First-principles data

Formula & Space group & Case & Method & Result & experiment \\
\hline
Tl₂ZrB₂O₆ & P6₃, No. 173 & - & r2SCAN+rVV10 & bulk modulus 37 GPa & - \\
ordered Cd₀.₅Hg₀.₅Te & R3m, No. 160 & - & DFT-PBEsol & density 6.854 g/cm³; mean distance to the nearest neighbour 2.815 Å; lattice constant a 4.603 Å; lattice constant c 22.50 Å; mean distance from the Hg site to its 4 nearest neighbours 2.820 Å & - \\
Ti₅SbTe₂ & I4/mcm, No. 140 & (001) facet & DFT-r2SCAN & surface energy 0.84 J/m2 & - \\
BaSeS & Cc, No. 9 & - & HSE06@PBE & calculated smallest direct gap 2.056 eV & - \\
LiBH₄ (lithium tetrahydridoborate) & Cc, No. 9 & - & a learned potential, harmonic, on a structure that the potential relaxed and DFT didn't & lowest optical phonon at Γ (negative if imaginary) by a learned potential 112 cm⁻¹; highest phonon at Γ without the LO shift by a learned potential 2484 cm⁻¹; lowest phonon among the waves that double the cell (negative if imaginary) by a learned potential 72 cm⁻¹; most imaginary phonon (negative, or 0 if there is none) by a learned potential 0 cm⁻¹; top of the phonon spectrum by a learned potential 2504 cm⁻¹; mean phonon frequency by a learned potential 1023 cm⁻¹ & - \\
chalcopyrite silver selenogallate & I4̄2d, No. 122 & - & DFT-HSE06 & calculated least direct gap 1.40 eV & band gap = 1.7 eV (optical absorption edge) \\
V₃YB₂ & P6/mmm, No. 191 & - & DFT-PBEsol & density 5.61 g/cm³; states at Fermi level 0.85 per eV per atom & - \\
AlB & P6₃/mmc, No. 194 & - & DFT-r2SCAN & width of the hyperbolic range of photon energy 0.20 eV; chroma C* 4; lightness L* 90; redness a* 2; yellowness b* 4; least plasma energy over polarisations 9.57 eV & - \\
PtI₂ (platinous iodide) & P4₁2₁2, No. 92 & - & DFT-HSE06 & calculated least direct gap 1.73 eV & - \\
WNbO₂Br₄ & Cm, No. 8 & - & r2SCAN+rVV10 & net magnetic moment 0.00 μB/atom & - \\
BiCaCs & P4/nmm, No. 129 & - & HSE06 with spin-orbit coupling & band gap with spin-orbit coupling in HSE06 1.23 eV; spin splitting at the valence edge in HSE06 0.000 meV; Rashba coefficient of the valence edge in HSE06 0.00 eV Å; spin splitting at the conduction edge in HSE06 0.000 meV; Rashba coefficient of the conduction edge in HSE06 0.00 eV Å; valley splitting of the valence edge in HSE06 0.000 meV & - \\
ScRuSb & F-43m & - & r2SCAN with the coupling to phonons & Sommerfeld coefficient γ in r2SCAN 23.43 mJ/(mol K²) & - \\